AlBN2 [Cm] by DFT (PBE) → orientationally averaged effective hole mass (harmonic average) 0.825 m₀, alloy formation enthalpy from the P63mc parent compounds AlN and BN 333.0 meV atom⁻¹
TiZrHfS6, nanosheet by DFT (PBE) → orientationally averaged effective hole mass (harmonic average) 0.225 m₀
matlockite (PbFCl) by DFT (r2SCAN) (remark: doubtful) → orientationally averaged effective hole mass (harmonic average) 1.492 m₀
HfNiGe [F-43m], -3.6% biaxial strain in the (001) plane, other dimensions held by DFT (r2SCAN) → orientationally averaged effective hole mass (harmonic average) 0.489 m₀, energy difference ΔE with respect to the unstrained lattice 56.46 meV atom⁻¹, mean in-plane normal stress in the tension-positive convention -16.44 GPa
AlCsSO [Imma] by DFT (PBE) → orientationally averaged effective hole mass (harmonic average) 0.888 m₀, shear modulus (VRH average) 26.45 GPa, Young's modulus (Voigt–Reuss–Hill average) 68.03 GPa, highest Gamma-point phonon wavenumber of the calculated cell 954.2 cm⁻¹, Poisson's ratio νH in the Hill approximation 0.286, polycrystalline longitudinal elastic wave velocity vl 5.015 km/s
InAl3P4 [P-4m2], on the lattice of InGa3P4 by DFT (PBEsol) → orientationally averaged effective hole mass (harmonic average) 0.309 m₀
ordered GeS0.5Te0.5 [R3m], (0001) biaxial strain, ε = +1.5% by rev-vdW-DF2 → orientationally averaged effective hole mass (harmonic average) 0.156 m₀, C11 74.87 GPa, C12 42.51 GPa, C13 22.35 GPa, C33 39.84 GPa
cubic BAs [F-43m], -1.2% biaxial strain in the (001) plane by DFT (PBEsol) → orientationally averaged effective hole mass (harmonic average) 0.229 m₀, shear modulus (VRH average) 131.2 GPa, Young's modulus (Voigt–Reuss–Hill average) 305.4 GPa, energy difference ΔE with respect to the unstrained lattice 4.013 meV atom⁻¹, mean in-plane normal stress in the tension-positive convention -3.910 GPa [expt.: unstrained BAs (cubic, F-43m): Young's modulus = 388 GPa (single crystal); unstrained BAs (zinc blende, F-43m): shear modulus = 128 GPa (single crystal, from measured elastic constants)]